## Pd₇V (I4/mmm, #139)
DFT (r2SCAN) results
logarithmic volume derivative of the magnetic moment: 2.44
modulus of hydrostatic compression: 182 GPa

## Y2CrPt3Si4 (P-4m2)
PBEsol+DMFT results
long-time d-shell moment in the paramagnet (maximum over sites): 2.818 Bohr magnetons
largest unscreened (instantaneous) d-shell local moment: 3.234 Bohr magnetons

## CuPd₂Zn₅ (I4/mmm, #139)
DFT (r2SCAN) results
Pd-4d N(E_F) per eV per Pd atom: 0.21
Cu-3d N(E_F) per eV per Cu atom: 0.071
Zn-3d N(E_F) per eV per Zn atom: 0.007

## Ca₃Pt₃Si (C2/m, #12)
DFT (r2SCAN) results
density of electronic states at ε_F: 0.38 per eV per atom

## BaCaCoO4 (P21/m)
r²SCAN+U results
remark: has imaginary modes; without LO-TO splitting
highest-frequency Γ mode without LO–TO splitting: 744 cm-1

## strontium telluride (P6₃/mmc, #194)
hybrid DFT (HSE06) results
calculated bandgap: 2.63 eV
observed: SrTe (Fm-3m): smallest direct gap 3.6 eV (optical spectroscopy)

## Cu₂HfSi (Cmcm, #63)
DFT (r2SCAN) results
modulus of the hafnium nuclear quadrupole coupling e²Qq/h: 621 MHz
max. NQR freq. (Hf): 125 MHz
principal component of the electric field gradient at the silicon site: 3.59 ×10²¹ V/m²
quadrupole asymmetry parameter for silicon: 0.58

## non-crystalline antimony-tellurium (32 at.% Sb and 68 at.% Te)
r²SCAN+rVV10 results
remark: a learned potential made the glass; its conductivities tend to be high
minimum thermal conductivity κ_min at 300 K from the Cahill model: 0.23 W/(m K)
high-temperature k_min from the Cahill model: 0.23 W/(m K)
longitudinal sound velocity: 2.21 km/s
transverse sound speed c_T: 1.16 km/s

## La₆O₂Sn₃ (I4/mmm, #139)
DFT (r2SCAN) results
electron-phonon resistivity at 300 K: 85.0 μΩ cm

## (10-10) ordered ZnSe₀.₅S₀.₅ surface (P3m1, #156), terminated by ZnSe over ZnS and, on the other side, terminated by ZnS over ZnSe
DFT (r2SCAN) results
mean surface excess energy per unit area: 0.41 J/m2
isotropic part of the mean tensile surface stress: 0.2 N/m

## Ca2La2MgC9 (Pn-3m)
DFT (r2SCAN) results
shear modulus: 53 GPa
Young modulus: 135 GPa

## CuHf₄In (P4/mmm, #123)
DFT (r2SCAN) results
imaginary part of the interband dielectric function at 0.5 eV: 44
imaginary part of the interband dielectric function at 0.75 eV: 25
imaginary part of the interband dielectric function at 1 eV: 35
imaginary part of the interband dielectric function at 1.25 eV: 30
imaginary part of the interband dielectric function at 1.5 eV: 25
imaginary part of the interband dielectric function at 2 eV: 26

## Al₃CaPd (Pnma, #62)
DFT (r2SCAN) results
remark: metallic, and in good metals electrons carry most of the heat
B/G ratio: 1.86
longitudinal sound velocity: 5.91 km/s
speed of sound (transverse waves): 3.31 km/s
mean sound velocity v_m: 3.68 km/s
T_D: 409 K
minimum lattice thermal conductivity: 0.97 W/(m K)

## Ca3IrAg (Fmmm)
DFT (r2SCAN) results
absorption cross section per unit volume of a small sphere in water from 400 to 700 nm: 30 μm²/μm³
absorption cross section per unit volume of a small sphere in water from 700 to 1350 nm: 6.4 μm²/μm³

## tetragonal HfO₂(100) grown on YF₃(010)
r²SCAN+rVV10 results
work per unit area to separate the interface into two free surfaces: 1.34 J/m2
shortest distance across the interface: 2.04 Å
interfacial dipole: -1.30 eV

## NaO₄PuRb₂ (P2/m, #10)
r²SCAN+U results
calculated direct gap E_g^dir: 1.85 eV
calculated band gap with SOC: 1.75 eV

## IrLa₂MnN₄ (Cmmm, #65)
DFT (r2SCAN) results
cell volume per atom: 13.8 Å³ per atom

## non-crystalline HfO₂, Ru in an interstitial position (Ruᵢ), mean over sites
hybrid DFT (HSE06) results
remark: this method missed its lab check; a learned potential made the glass
vertical level position in the gap measured from E_V, charge change +2 to +3: 0.87 eV
unrelaxed charge transition level, energy below E_CBM, +2 → +3 in the +2 geometry: 4.75 eV
vertical level position in the gap measured from E_V, charge change +2 to +1: 4.58 eV
unrelaxed charge transition level, energy below E_CBM, +2 → +1 in the +2 geometry: 1.04 eV
vertical level position in the gap measured from E_V, charge change +1 to +2: 1.86 eV
unrelaxed charge transition level, energy below E_CBM, +1 → +2 in the +1 geometry: 3.76 eV

## C15 Co₂Nb, +3% biaxial strain in the (001) plane
DFT (r2SCAN) results
softest optical mode frequency at q = 0 (negative if unstable): -81.16 cm-1

## Cu₇Pt₅ (Cm, #8)
DFT (PBEsol) results
cell volume per atom: 13.0 Å³ per atom

## ordered CaSe₀.₇₅S₀.₂₅ (P4/mmm, #123), n-type carriers
HSE06 + SOC results
Seebeck coefficient at 900 K and a carrier concentration of 1e+18 cm⁻³: -632 μV/K
Seebeck coefficient at 900 K and a carrier concentration of 1e+19 cm⁻³: -434 μV/K
Seebeck coefficient at 900 K and a carrier concentration of 1e+20 cm⁻³: -241 μV/K
Seebeck coefficient at 900 K and a carrier concentration of 1e+21 cm⁻³: -86 μV/K

## AsKO₅Th (C2/c, #15)
DFT (r2SCAN) results
electron density-of-states effective mass: 0.54 mₑ
conduction-band effective DOS at 300 K: 9.9e+18 per cm³
energy separation between the two lowest conduction bands: 1.66 eV
hole mass: 1.2 mₑ
m*_DOS,h: 8.8 mₑ
effective density of states in the valence band at 300 K: 6.5e+20 per cm³

## KTa₀.₇₅Nb₀.₂₅O₃/LaAl₀.₂₅In₀.₇₅O₃ heterojunction, coherently strained to (001)-oriented LaAl₀.₂₅In₀.₇₅O₃
a dielectric-dependent hybrid + SOC results
valence band offset (KTa₀.₇₅Nb₀.₂₅O₃ relative to LaAl₀.₂₅In₀.₇₅O₃): 0.011 eV
calculated band gap of KTa₀.₇₅Nb₀.₂₅O₃: 3.341 eV
calculated band gap of LaAl₀.₂₅In₀.₇₅O₃: 5.284 eV

## ordered Sr₀.₅Ca₀.₅TiN₂ (P4mm, #99)
SevenNet-l3i5 (machine-learned potential) results
cell volume per atom: 14.2 Å³ per atom

## Sc4Pt2In5 (P2/m)
DFT (r2SCAN) results
shear modulus: 42.3 GPa
Young modulus: 108 GPa
Poisson's ratio: 0.28
density ρ: 8.05 g/cm³
modulus of hydrostatic compression: 79.7 GPa
universal anisotropy: 0.43

## non-crystalline Si₂₈.₈Y₁₁.₂O₃₁.₂N₂₈.₈
r²SCAN+rVV10 results
remark: a learned potential made the glass
density ρ: 3.62 g/cm³

## ordered In₀.₅Al₀.₅P₀.₇₅As₀.₂₅ (P-4m2, #115), +1.5% uniaxial strain along [110]
hybrid DFT (HSE06) results
softest optical mode frequency at q = 0 (negative if unstable): 55.81 cm-1

## CaF₆Pd₂ (C2/c, #15), positive charge carriers (holes)
HSE06 + SOC results
Seebeck coefficient at 600 K and a carrier concentration of 1e+18 cm⁻³: 718 μV/K
Seebeck coefficient at 600 K and a carrier concentration of 1e+19 cm⁻³: 519 μV/K
Seebeck coefficient at 600 K and a carrier concentration of 1e+20 cm⁻³: 321 μV/K
Seebeck coefficient at 600 K and a carrier concentration of 1e+21 cm⁻³: 126 μV/K

## β-iron disilicide
DFT (r2SCAN) results
highest polar LO phonon frequency: 516 cm-1

## zincblende magnesium telluride, Li-on-Mg substitution (LiMg)
r²SCAN+rVV10, against HSE06's band edges results
acceptor ionization energy: 0.81 eV
deepest defect transition level, from the nearer of the VBM and CBM: 0.81 eV

## Fe₄Si₄YZr (P4/mmm, #123)
r²SCAN + SOC results
total spin magnetisation (μ₀M_spin): 0.79 T

## CaMgSe₂ (Cmcm, #63)
PET-OMAD-S+D3(BJ) (machine-learned potential) results
E_f: -1.59 eV/atom